The atomic electron affinity of the vanadium atom is 0.53 eV. Chromium's atomic electron affinity is 0.68 eV. Manganese has no positive atomic electron affinity: its atomic anion is unbound. The atomic electron affinity of iron is 0.15 eV.